When TiPd2In [Fm-3m] is calculated with PET-OMat-S (machine-learned potential), the VRH shear modulus G is 19.51 GPa, the Hill-averaged Young's modulus is 55.89 GPa, the C11 is 139.6 GPa, the C12 is 136.9 GPa, the C44 is 58.86 GPa and the Poisson's ratio from the Hill-averaged bulk and shear moduli is 0.432.

We ran r2SCANh+SOC on K₂PbSTe [P2₁/m] and found that its theoretical E_gap is 1.60 eV.

We ran r2SCAN on NbZn2 [P63/mmc] and found that its avg. Bader charge (Nb) is 0.68 e and its avg. Bader charge (Zn) is -0.34 e.

We ran r2SCAN with spin–orbit coupling on BTe [R-3m] and found that its a-axis electrical conductivity per relaxation time σ/τ of the undoped material at 900 K is 0.0016 ×10¹⁸ per Ω m s and its undoped conductivity σ along lattice vector c divided by scattering time τ at 900 K is 0.00090 ×10¹⁸ per Ω m s.

We ran r2SCAN on Ca₅Cu₃ [P4/mmm] and found that its unscreened Drude plasma energy is 4.66 eV, its lowest plasmon energy is 10.16 eV, its plasmonic figure of merit −ε′/ε″ at 633 nm is 1.7, its α_s (opaque sample) is 30 %, its visible light transmission (VLT) through a 10 nm film is 58 % and its spectral width of the hyperbolic regime is 0.00 eV.

When Ba₃Zn₁₁ [Immm] is calculated with r2SCAN, the ħω_p is 3.47 eV, the root mean square (RMS) electron velocity on the Fermi surface is 4.54 ×10⁵ m/s, the figure of merit ρ_0λ is 20.3 ×10⁻¹⁶ Ω m², the smallest principal plasma frequency is 2.51 eV, the maximum plasma frequency is 4.39 eV and the best-axis ρλ is 13.5 ×10⁻¹⁶ Ω m².

We ran r2SCAN on a Cd dopant on an Al site (Cd_{Al}) (site 1 of 2) in Sc₄Al₃N₇ [C2/m] (site fraction 1/9) and found that its ΔE_sub is 5.31 eV.

When Ca₅LaIn₄ [P4/mmm] is calculated with r2SCAN, the net spin moment is 0.00 Bohr magnetons per atom.

We ran r2SCAN with HSE06 band edges on a LaNb/a-SiO₂ gate stack (remark: a learned potential made the glass; doubtful) and found that its Φ_Bp is 6.153 eV.

When sulvanite copper niobium sulfide (absolute temperature 300 K) is calculated with r2SCAN, the κ_L is 4.3 W/m·K, the monoisotopic lattice thermal conductivity is 4.3 W/m·K, the κ_L at 100 nm grain size is 2.5 W/m·K, the lattice component of thermal diffusivity is 2.3 mm²/s, the C_V is 1.81 MJ/(m³ K) and the heat-capacity-weighted relative anharmonic linewidth (% of phonon frequency) is 2.4. As measured, it has a thermal conductivity of 2.71 W/(m K) (polycrystal, 323 K, laser flash).

We ran r2SCAN+rVV10 on Ba₂GeSe [Cmcm] and found that its unscreened Drude plasma energy is 1.58 eV, its minimum unscreened plasma energy over polarizations is 0.48 eV, its lowest plasmon energy is 10.63 eV, its α_s (opaque sample) is 71 %, its visible light transmission (VLT) through a 10 nm film is 52 % and its spectral width of the hyperbolic regime is 0.07 eV.

We ran r2SCAN+rVV10 on a (10-110)-oriented TlTmS₂ surface [R-3m] (S-terminated, with TlTm beneath) and found that its specific surface energy is 0.56 J m-2.